r2SCAN+U predicts that a random substitutional alloy of Ca(V<sub>0.875</sub>Al<sub>0.125</sub>)<sub>2</sub>O<sub>4</sub> (P2<sub>1</sub>/c, no. 14) has a mean atomic volume of 10.4 Å^3/atom.

DFT (r2SCAN) predicts that Ca<sub>2</sub>In<sub>3</sub>GaTe<sub>8</sub> (calcium indium gallium telluride) (Pm, no. 6) ((010)-plane biaxial strain: +2.4%) has a mean atomic volume of 35.4 Å^3/atom.

DFT (r2SCAN) gives LaMn<sub>2</sub>AlGaB (P4mm, no. 99) (remark: doubtful) a mean atomic volume of 16.8 Å^3/atom.

r2SCAN+rVV10 predicts that C<sub>4</sub>H<sub>2</sub>ClN<sub>3</sub>O<sub>2</sub> (Pna2<sub>1</sub>, no. 33) has a mean atomic volume of 11.6 Å^3/atom. Experimentally, C4H2ClN3O2 (Pna21) has a volume of 12.69 Å³/atom (293 K, diffraction).

DFT (r2SCAN) gives SrPb<sub>4</sub>Se<sub>4</sub>S (Immm, no. 71) a mean atomic volume of 29.2 Å^3/atom.

DFT (r2SCAN) predicts that K2Na2Gd4Nb2O13 (C2/c) has a mean atomic volume of 14.7 Å^3/atom. In experiments on K2Na2Gd4Nb2O13 (C2/c), the volume is 14.74 Å³/atom (294 K, diffraction).

DFT-PBEsol predicts that LiScNiSi (lithium scandium nickel silicide) (F-43m, no. 216) has a mean atomic volume of 12.9 Å^3/atom.

DFT (r2SCAN) predicts that Fe<sub>6</sub>CoRu intermetallic (R-3m, no. 166) has a mean atomic volume of 12.0 Å^3/atom.

DFT-PBEsol predicts that Li<sub>2</sub>InAlS<sub>2</sub>Se<sub>2</sub> (C2, no. 5) has a mean atomic volume of 22.5 Å^3/atom.

r2SCAN+rVV10 gives Ag<sub>6</sub>Pd intermetallic (R-3, no. 148) a mean atomic volume of 16.5 Å^3/atom.

r2SCAN+D4 gives Bi<sub>2</sub>TeS<sub>2</sub> (R3m, no. 160) a mean atomic volume of 29.1 Å^3/atom.

DFT (r2SCAN) gives Mn<sub>2</sub>CoRu<sub>5</sub> intermetallic (Pmm2, no. 25) a mean atomic volume of 13.2 Å^3/atom.

DFT (r2SCAN) gives NaBaAgGeS<sub>4</sub> (I-4, no. 82) a mean atomic volume of 24.4 Å^3/atom.

DFT (r2SCAN) gives HfZnGa2 (P4/mmm) a mean atomic volume of 16.1 Å^3/atom.

DFT (r2SCAN) predicts that Sc3HfZn4 (P4/mmm) has a mean atomic volume of 18.2 Å^3/atom.

MACE-MPA-0 (machine-learned potential) predicts that L10 ZnPt (P4/mmm, no. 123) has a mean atomic volume of 14.6 Å^3/atom. Experimentally, it has a volume of 14.40 Å³/atom (diffraction).